First-principles data

- CaZnIn2 intermetallic (I4/mcm): r2SCAN+rVV10, for the best-conducting or the mean polarisation lowest plasmon energy (best-conducting or mean polarization) 11.81 eV
- cubic strontium fluoride: GW (G0W0@PBE) theoretical VBM–CBM gap 10.22 eV
- Y2CoMnO6 (yttrium cobalt manganese oxide) (P21/c): r2SCAN meta-GGA E_form -2.85 eV per atom
- OH2BrCl3 (Cm): optB86b-vdW E_form -0.51 eV per atom
- KPd3Bi2Te2 (potassium palladium bismuth telluride) (P-3m1): r2SCAN+rVV10 transport spin polarisation Pt (negative for minority spin) 0.0 %, Fermi velocity (RMS average) 5.49 10⁵ m/s, minimum plasma frequency over all directions 0.43 eV, electron mean free path–resistivity product λρ_0 35.7 10⁻¹⁶ Ω m², ρ × λ (best axis) 24.1 10⁻¹⁶ Ω m², ωp (maximum over directions) 3.41 eV
- BiGaO3 (Cm): r2SCAN meta-GGA crystal density 8.33 g cm⁻³, energy relative to competing phases 28 meV/atom, atomisation energy per atom 4.40 eV per atom
- TlBi intermetallic (Pm-3m), under 0.5 GPa pressure: RPBE DOS near EF (about ±0.2 eV) 0.540 states/eV per atom, average Fermi velocity 11.77 10⁵ m/s
- MgIr2Se4 (magnesium iridium selenide) (Fd-3m): HSE06 hybrid DFT theoretical VBM–CBM gap 1.84 eV
- B2NP (P-4m2), (001)-plane biaxial strain: -1.5%: DFT-LDA (remark: doubtful) conduction-band effective mass 0.32 m_0
- S2I2 (Aea2): r2SCAN meta-GGA optical permittivity ε_opt 6.42, min ω_opt(Γ) 31 cm^-1, highest Γ-point phonon frequency including LO–TO splitting 498 cm^-1, mean polar phonon frequency 46 cm^-1
- RuOsAl4 intermetallic (Cmmm): DFT (PBE) theoretical VBM–CBM gap 0.00 eV
- Ba5Hf3Sb2O15 (C2/m): r2SCAN with independent particles and HSE06's gap ion-clamped dielectric constant within the independent-particle approximation (IPA) 4.31, Abbe number Vd 25.0, variation of the optical absorption onset with polarisation 0.11 eV, abs. coeff. (589 nm) 0.00 per μm
- GaSb, doped with 10^20.45 cm⁻³ Ge, grown at 520 °C with anion share 0 and 10^−3 bar of hydrogen, annealed at 350 °C: VASP (PBEsol with hybrid band edges) (remark: in holes, at the solubility limit) log10 of the doping limit per cubic centimeter 20.16
- RbNaAu2 intermetallic (I4/mcm): r2SCAN+rVV10 crystal density 7.50 g cm⁻³, energy relative to competing phases 156 meV/atom, atomisation energy per atom 2.52 eV per atom
- Cs2KCd3P3 (cesium potassium cadmium phosphide) (P63/mcm): r2SCAN meta-GGA E_form -0.45 eV per atom
- beta-mercury sulfide: DFT-LDA (remark: without LO-TO splitting) maximum zone-center phonon frequency (no LO-TO splitting) 184 cm^-1 [measured: HgS (F-43m): highest zone-centre phonon 177 cm⁻¹ (film, optical spectra)]
- Ho2ZnTiO6 (P21/m): r2SCAN meta-GGA (remark: without LO-TO splitting) maximum zone-center phonon frequency (no LO-TO splitting) 720 cm^-1
- Pd5Cu2In (P4/mmm): r2SCAN meta-GGA cell volume per atom 14.6 Å3/atom
- InAlF6 (indium aluminum fluoride) (R-3): r2SCAN+rVV10 cell volume per atom 11.9 Å3/atom
- sulfuric acid monohydrate (P-1): r2SCAN meta-GGA theoretical minimum vertical gap between the valence and conduction bands 6.51 eV
- Lu2In4O9 (lutetium indium oxide) (P-3c1): r2SCAN meta-GGA optical dielectric constant calculated with r2SCAN 4.24
- Y2Sb2TeI (P4/nmm): DFT (PBE) E_form -1.05 eV per atom
- cadmium germanium nitride (P41212): GW (G0W0@r2SCAN) theoretical VBM–CBM gap 2.15 eV
- CsLiZrSe3 (cesium lithium zirconium selenide) (Cmcm): r2SCAN meta-GGA crystal density 4.68 g cm⁻³, energy relative to competing phases 0 meV/atom, atomisation energy per atom 4.18 eV per atom
- Fe8Be4Si4H (Pm), no spin: r2SCAN meta-GGA crystal density 6.41 g cm⁻³, atomisation energy per atom 4.40 eV per atom, DOS at EF 0.935 per eV per atom
- HfZrN2 (hafnium zirconium nitride) (P4/mmm): PET-OMAD-S (machine-learned potential) VRH shear modulus G 145.6 GPa, E_Hill 366.9 GPa, highest zone-center phonon frequency of the computed cell 524.6 cm^-1, formation energy referenced to the Fm-3m phases of ZrN and HfN -0.835 meV/atom, Poisson's ratio νH in the Hill approximation 0.260, aggregate compressional wave velocity VP 6.483 km s⁻¹
- Na2NiC2 (sodium nickel carbide) (P-3m1): r2SCAN meta-GGA crystal density 2.56 g cm⁻³, energy relative to competing phases 75 meV/atom, atomisation energy per atom 4.33 eV per atom
- Rb7Au5O2 (rubidium gold oxide) (Immm): HSE06 hybrid DFT theoretical minimum vertical gap between the valence and conduction bands 1.67 eV
- Na2CaHg intermetallic (P4mm): r2SCAN+rVV10 crystal density 3.78 g cm⁻³, energy relative to competing phases 57 meV/atom, atomisation energy per atom 1.56 eV per atom, DOS at EF 0.50 per eV per atom
- chalcopyrite copper aluminum ditelluride: DFT (PBEsol) theoretical VBM–CBM gap 1.15 eV [measured: band gap 2.06 eV (chalcopyrite, 300 K)]
- TiWRuIr (P4mm): r2SCAN meta-GGA ρλ perpendicular to the c-axis 7.484 10⁻¹⁶ Ω m², c-axis resistivity scaling figure of merit (ρ0λ) 28.99 10⁻¹⁶ Ω m²
- potassium alanate (I41/a): evGW0 theoretical VBM–CBM gap 7.98 eV